First-principles data

Crystal & Symmetry & Functional & Remark & Result & measured \\
\hline
Y4Bi2AsS & P2/m & r²SCAN+rVV10 & - & Re ε$_{r}$ at 633 nm wavelength 7.6; ε″(633 nm) 8.4 & - \\
In0.375Ga0.625As0.8125Sb0.1875/In0.125Al0.5625Ga0.3125As0.375Sb0.625 on InP(001) & - & HSE06 with spin–orbit coupling & - & conduction band lineup (In$_{0.125}$Al$_{0.5625}$Ga$_{0.3125}$As$_{0.375}$Sb$_{0.625}$ measured from In$_{0.375}$Ga$_{0.625}$As$_{0.8125}$Sb$_{0.1875}$) 0.929 eV; valence band lineup (In$_{0.375}$Ga$_{0.625}$As$_{0.8125}$Sb$_{0.1875}$ measured from In$_{0.125}$Al$_{0.5625}$Ga$_{0.3125}$As$_{0.375}$Sb$_{0.625}$) -0.140 eV; theoretical band gap of In$_{0.375}$Ga$_{0.625}$As$_{0.8125}$Sb$_{0.1875}$ 0.505 eV; theoretical band gap of In$_{0.125}$Al$_{0.5625}$Ga$_{0.3125}$As$_{0.375}$Sb$_{0.625}$ 1.29 eV & - \\
anatase TiO$_{2}$ & - & DFT (PBEsol) & without LO-TO splitting & highest-frequency Γ mode without LO–TO splitting 621 cm^-1 & highest zone-centre phonon = 639 cm⁻¹ (anatase, powder, Raman) \\
BaMg$_{4}$Si$_{3}$ & #123 & r²SCAN with spin–orbit coupling & The undoped crystal's own electrons and holes change the coefficient by 10 μV/K or more up to 10²¹ per cm³ at 300 K, up to 10²¹ at 600 K and up to 10²¹ at 900 K, and the second set's often at heavier doping and lower temperature too. Those values hang on the overlap, and on giving electrons and holes the same relaxation time. r2SCAN can close a real gap. HSE06 gives these bands no gap & intrinsic carrier conc. (T = 300 K) 2e+20 per cm³; intrinsic carrier conc. (T = 600 K) 2.5e+20 per cm³; intrinsic carrier conc. (T = 900 K) 3.1e+20 per cm³ & - \\